Computed values

| Crystal | Space group | System | Method | Atomic volume [A^3/atom] | experiment |
|---|---|---|---|---|---|
| grattarolaite (Fe3O3(PO4)) | R3m | - | r2SCAN+U | 11.6 | volume 11.54 Å³/atom (diffraction) |
| Sc3MnB7 | Cmcm | - | r²SCAN | 9.8 | - |
| Cu3Al5 | Pmm2 | - | LDA | 13.6 | - |
| Ga6TaHf | P4/mmm, tetragonal | - | r²SCAN | 16.1 | - |
| CuCo3Ca2 | R-3m, rhombohedral | - | MACE-MPA-0 (machine-learned potential) | 16.0 | - |
| MgTeMoO6 | P21212, orthorhombic | +1% biaxial strain in the (001) plane | rev-vdW-DF2 | 13.4 | unstrained MgTeMoO6 (P21212): volume 13.12 Å³/atom (296 K, diffraction) |
| SbSeBr | P3m1, trigonal | - | r2SCAN+D3(BJ) | 29.8 | - |
| BaSrMg2O8 | C2 | 1 + 1 superlattice | HSE06 | 12.9 | - |
| Al12RuMn | Amm2, orthorhombic | - | r²SCAN | 15.3 | - |
| Ni8V | I4/mmm, tetragonal | - | r²SCAN | 10.6 | - |
| GaIn2Au3 | Cmcm, orthorhombic | - | r²SCAN | 20.8 | - |
| BiY3Na4S8 | R-3m, rhombohedral | - | r²SCAN | 23.0 | - |
| Sc6MgCo2 | Immm | - | r²SCAN | 20.5 | - |
| Bi5Ba8As | I-4, tetragonal | - | r2SCAN+rVV10 | 41.1 | - |
| MoInO | P-3, trigonal | - | r²SCAN | 16.8 | - |
| NbZr3C2N2 | R-3m, rhombohedral | - | optPBE-vdW | 12.3 | - |
| AlInZn3N4 | P63mc, hexagonal | - | r²SCAN | 12.3 | - |
| AgLaTe | P4/nmm, tetragonal | - | r2SCAN+SOC | 29.7 | - |
| half-Heusler RuZrTe | - | - | r²SCAN | 20.9 | - |
| orthorhombic SiSe2 | - | - | MACE-MPA-0+D3(BJ) (machine-learned potential) | 28.5 | volume 28.28 Å³/atom (diffraction) |
| GaCa2AgTe4 | I-42m, tetragonal | - | PBEsol | 36.1 | - |
| Al2CuO4 spinel | - | -1% uniaxial strain along [111] | MACE-MPA-0 (machine-learned potential) | 9.7 | unstrained Al2CuO4 (Fd-3m): volume 9.40 Å³/atom (diffraction) |
| rock-salt SrS | - | - | r2SCAN+rVV10 | 27.2 | volume 27.26 Å³/atom (diffraction) |
| Al3ScN4 | Amm2, orthorhombic | - | MACE-MPA-0 (machine-learned potential) | 11.6 | - |
| Li2CuCoP2O8 | P21/m, monoclinic | - | r2SCAN+U | 10.1 | - |
| ZnCuGe2O6 | C2/c, monoclinic | - | r²SCAN | 11.1 | - |
| Bi2OF4 | R-3m, rhombohedral | - | r2SCAN+rVV10 | 16.1 | - |
| MnOSe | Pnma, orthorhombic | - | r2SCAN+rVV10 | 15.6 | - |
| Al3TaTi2 | Cmmm, orthorhombic | - | r²SCAN | 16.2 | - |
| 2H-CrS2 | P63/mmc | - | r2SCAN+rVV10 | 16.9 | - |
| Lu7CsSe11 | Cmce, orthorhombic | - | PBE0 | 29.0 | volume 28.19 Å³/atom (293 K, diffraction) |
| BaSc2Zn2 | Cmmm | - | r2SCAN+SOC | 27.0 | - |